Computed values

At the DFT-LDA level, a (100) slab of NiAl2 (space group C2/m) (6.3 Å thick film) (remark: doubtful: it includes the strain energy of another functional's geometry) shows a surface energy per unit area of 1.8 J/m2.

According to DFT (PBEsol), gamma TiAl (ε_biax = -1.5% in the (001) plane) has a min. optical phonon freq. at Γ (imag. as negative) of 267.7 cm^-1.

At the r2SCAN meta-GGA level, YFe2SiC (space group Cmcm) shows a formation energy from the elements of -0.4 eV per atom.

At the DFT-LDA level, a freestanding sheet of Al2SeS (space group P3m1) (thickness of 4 layers) shows a cleaving energy of 0.1 J/m2.

At the SevenNet-0 (machine-learned potential) level, La2GaAlO6 (space group C2/m) shows a GH of 50.88 GPa, a polycrystalline Young's modulus (Hill) of 138.4 GPa, a Hill-averaged Poisson ratio of 0.360, an aggregate compressional wave velocity VP of 5.891 km/s, a S-wave velocity of the polycrystalline material of 2.755 km/s and a Debye characteristic temperature from elastic data of 407.3 K.

According to r2SCAN meta-GGA, YMgPb (space group P63/mmc) has a mass density of 6.91 g cm⁻³, an E_hull (compound itself excluded from the hull) of 110 meV atom⁻¹ and a total DOS at the Fermi energy of 0.45 per eV per atom.

According to r²SCAN+rVV10, SrBiO2Cl (space group I41/amd) has a formation energy from the elements of -2.3 eV per atom.

According to DFT (PBEsol), AlWCN (space group P3m1) has a C13 of 130.1 GPa, a C33 of 441.7 GPa, a C44 of 31.99 GPa, an isotropically averaged Drude plasma energy of 3.055 eV, a basal-plane Drude plasma energy ħω_p of 3.054 eV and a Drude ħω_p (c-axis component) of 3.056 eV.

At the r²SCAN+rVV10 level, LiInTe2 (space group I222) shows a mass density of 4.98 g cm⁻³, an E_hull (compound itself excluded from the hull) of 140 meV atom⁻¹ and a cohesion energy of 2.93 eV per atom. When LiInTe2 (tetragonal, I-42d) is measured, the density is 4.87 g/cm³.

According to r²SCAN+U, Sr2Co2O5 (space group Cc) has a mass density of 5.17 g cm⁻³.

According to a learned potential, which relaxed it where DFT didn't, Sb2S3 (space group Cm) has a MLIP-relaxed volume of 25.53 Å^3/atom, a MLIP formation energy of the MLIP-relaxed structure of -0.276 eV per atom and a ML-predicted energy above hull at the ML-relaxed geometry of 38 meV atom⁻¹.

At the DFT (PBEsol) level, In4P3As (space group R3m) shows a lattice parameter a of 4.194 angstrom, a lattice parameter c of 41.10 angstrom, a mass density of 4.990 g cm⁻³ and a mean nearest-neighbor separation of 2.555 angstrom.

According to r²SCAN, from the optical spectrum, RbIr4Si3 (space group P4/mmm) (wavelength: 633, thickness: 10) has a free-carrier plasma frequency ωp of 4.04 eV.

At the vdW-DF level, B2 AuZn (space group Pm-3m) shows an electronic DOS in a window of about ±0.2 eV centered on the Fermi energy of 0.246 states/eV per atom and an average vF of 14.87 10⁵ m/s.

At the r²SCAN+U level, rutile NiF2 (space group P42/mnm) shows a V/N of 11 Å^3/atom. In the lab, it shows a volume of 11.11 Å³/atom (diffraction).

At the r2SCAN meta-GGA level, TcMnAs (space group P4/nmm) shows a mass density of 7.86 g cm⁻³, a cohesion energy of 4.40 eV per atom and a total DOS at the Fermi energy of 0.38 per eV per atom.

At the r²SCAN+U level, Fe13Mo3O24 (space group P-3m1) shows a mass density of 5.18 g cm⁻³ and an E_hull (compound itself excluded from the hull) of 57 meV atom⁻¹.

According to PBE+D3, a (0001) slab of ilmenite CdSnO3 (space group R-3) (15.0 Å thick film) has a theoretical lowest direct band-gap energy E_dir of 1.533 eV. Experimentally, bulk CdSnO3 (ilmenite, R-3) has a band gap of 3.07 eV.

According to r²SCAN+rVV10 with independent particles and HSE06's gap, CaIn2S4 (space group P-3m1) (gap: HSE06, wavelength: 589, thickness: 500) has a difference in optical absorption threshold between polarizations of 0.25 eV, an abs. coeff. (589 nm) of 0.65 per μm, a theoretical maximum solar cell efficiency for a film 500 nm thick of 17.7 % and an IPA optical dielectric constant of 5.23.

At the r2SCAN meta-GGA level, Y2Zr3O9 (space group P1) shows a theoretical bandgap energy of 4.5 eV.

According to r2SCAN meta-GGA, TiW2C3 (space group R-3m) has a mass density of 12.32 g cm⁻³, a cohesion energy of 7.62 eV per atom and a total DOS at the Fermi energy of 0.23 per eV per atom.

At the r²SCAN+U level, Ni2B6O11 (space group C2) shows a V/N of 8 Å^3/atom.

At the DFT (PBEsol) level, zinc blende SiC (ε_biax = -2.4% in the (001) plane) shows an aggregate compressional wave velocity VP of 12.33 km/s, a S-wave velocity of the polycrystalline material of 7.582 km/s and a Debye characteristic temperature from elastic data of 1156 K. Measurements on unstrained SiC (3C, F-43m) find a Debye temperature of 1200 K (quoted as acoustic-phonon Debye temperature, approximate). Measurements on unstrained SiC (cubic, F-43m) find a longitudinal speed of sound of 11.2 km/s. Measurements on unstrained SiC (phase not stated) find a transverse speed of sound of 7.3 km/s.

At the r²SCAN+rVV10 level, Au2ReBr6 (space group C2/m) shows a mass density of 6.75 g cm⁻³, an E_hull (compound itself excluded from the hull) of 60 meV atom⁻¹ and a cohesion energy of 2.94 eV per atom.